When Ni substituting for Zn (3-fold site) in Sr2PdZn5 (P21/m) (1 in 20) is calculated with DFT-PBEsol, the a is 4.446 angstrom, the cell parameter along the b axis is 9.064 angstrom, the lattice parameter c is 8.348 angstrom, the average distance from the impurity site to the 3 nearest atoms is 2.517 angstrom and the change in cell volume per atom is -1.215 %.
We ran DFT-r2SCAN on ScCoP (P-62m) and found that its magnetic moment per atom is 0.00 μB/atom.
We ran r²SCAN+rVV10 on Ag2BeSnSe4 (I-42m) and found that its closest Be–Se contact distance is 2.26 angstrom, its closest Sn–Se contact distance is 2.57 angstrom and its closest Ag–Se contact distance is 2.63 angstrom.
Experiment gives GaP (F-43m) a bulk modulus of 88.7 GPa. We ran DFT (LDA) on zinc-blende gallium phosphide (F-43m) and found that its bulk modulus B is 90 GPa.
When Cl_i in PbFCl-type strontium fluorochloride is calculated with r²SCAN with HSE06 band edges (remark: further charges may be stable), the ε(+1/−1) − Ev is 2.56 eV and the Ec − ε(+1/−1) is 4.81 eV.
When BaNiCrS3 (Cmcm) is calculated with r²SCAN with spin–orbit coupling, the orbital moment μL of Ni for b-axis magnetisation is 0.065 Bohr magnetons and the Ni orbital magnetic moment (spin quantization axis along c) is 0.073 Bohr magnetons.
We ran r²SCAN+rVV10 with HSE06 band edges on H_i in rhombohedral molybdenum disulfide (growth conditions most conducive to defect formation) and found that its formation energy in the +1 charge state with the Fermi level at the valence band maximum is 1.35 eV, its formation energy in the 0 charge state with the Fermi level at the valence band maximum is 2.29 eV and its formation energy in the -1 charge state with the Fermi level at the valence band maximum is 3.44 eV.
When C13H8AgF3N2O3S2 (P-1) is calculated with r²SCAN+rVV10, the hole effective mass along a direction 12° from [110] is 20 m_0.
We ran DFT-r2SCAN on Zr5C4Sb (P6_3/mmc) and found that its modulus of elasticity in shear is 111 GPa and its Young's modulus E is 276 GPa.
When Ba3Fe2NbO9 (P-3m1) is calculated with r²SCAN+U, the elastic tensor component C11 is 288 GPa, the elastic tensor component C12 is 105 GPa, the elastic tensor component C13 is 83.1 GPa, the elastic tensor component C33 is 306 GPa, the elastic tensor component C44 is 75.7 GPa and the elastic tensor component C14 is 26.9 GPa.
We ran DFT-r2SCAN on LuAu2Si2 (I4/mmm) and found that its density of states within about 0.2 eV of the Fermi energy is 0.208 states/eV per atom.
We ran DFT-r2SCAN on Si(001)/NiSi(212) heterointerface with N atoms occupying Si sites (sheet concentration of 0.84×10¹⁴ atoms/cm²) (remark: another sort of site lies lower; the contact is strongly strained; the reference site may not be converged; an idealized interface; this method failed its lab check) and found that its impurity energy at the interface relative to the Si interior is -1.40 eV and its energy of segregation to the interface from within NiSi is -2.96 eV.